First-principles data

| Crystal | Symmetry | System | Theory | Remark | Result | measured |
|---|---|---|---|---|---|---|
| AsCu4KS4 | P2_1 | As-site Se (SeAs) | r²SCAN with HSE06 band edges | further charges may be stable | transition level above valence band (+1/-1) 0.93 eV; transition level below conduction band (+1/-1) 1.32 eV; transition level above valence band (-1/-3) 1.79 eV; transition level below conduction band (-1/-3) 0.45 eV | - |
| AlMgMnS4 | Imma | - | DFT-r2SCAN | - | volume 19.1 Å³/atom | - |
| CrFO4Y | C2/m | - | GW (G0W0@r²SCAN) | - | calculated least direct gap 4.99 eV; quasiparticle weight at valence top 0.73; quasiparticle weight at conduction bottom 0.75; calculated band gap with spin-orbit coupling 4.81 eV; calculated least direct gap with spin-orbit coupling 4.99 eV | - |
| Ba3O4Pd | R-3c | - | DFT-r2SCAN | - | energy of formation -2.15 eV/atom | - |
| FeInSc2 | P4/mmm | - | DFT-r2SCAN | - | energy of formation -0.26 eV/atom | - |
| cubic ZrN(100)/HfO2(100) (Pca2_1) interface | - | - | r²SCAN+rVV10 | this method failed a lab check: work of separation | work of separation 1.99 J/m² | - |
| CsCu3Se2 | P-3m1 | - | PET-MAD-S 1.6+D3(BJ) (machine-learned potential) | without LO-TO splitting | top optical phonon 334 cm-1 | - |
| AgCuGa2W4 | Pm | - | DFT-HSE06 | - | density of states within about 0.2 eV of the Fermi level 0.381 states/eV per atom | - |
| HRb | P6_3/mmc | - | AM05 | - | volume 26.9 Å³/atom | HRb (Fm-3m): volume = 27.35 Å³/atom (298 K, diffraction) |
| Cu2GaScSe4 | I-42m | - | DFT-PBEsol | doubtful | mean electronic relative permittivity 9.752; long-wavelength refractive index (mean over directions) 3.123 | - |
| Nb2Ni | Fmmm | - | DFT-r2SCAN | - | lowest optical phonon at the zone centre (negative if imaginary) 128.4 cm⁻¹ | - |
| Al4Fe3Ru | P4/mmm | - | DFT-r2SCAN | - | net moment 0.00 μB/atom | - |
| NiSc2Sn6 | Cmmm | 119Sn Mössbauer parameters | DFT-r2SCAN | - | mean isomer shift against CaSnO3 or SnO2 2.05 mm/s | - |
| C15 GdRh2 | - | - | BEEF-vdW | - | spin moment of Gd 6.99 μB | - |
| CsTe8Ti5 | C2/m | - | r²SCAN+rVV10 | - | bulk over shear modulus 1.58; longitudinal sound speed 3.59 km/s; transverse sound speed 2.10 km/s; mean sound speed 2.33 km/s; Debye temperature 230 K; minimum lattice thermal conductivity 0.48 W/(m K) | - |
| Ni2O6PbTl2 | C2/m | - | r²SCAN+U | - | volume 13.7 Å³/atom | - |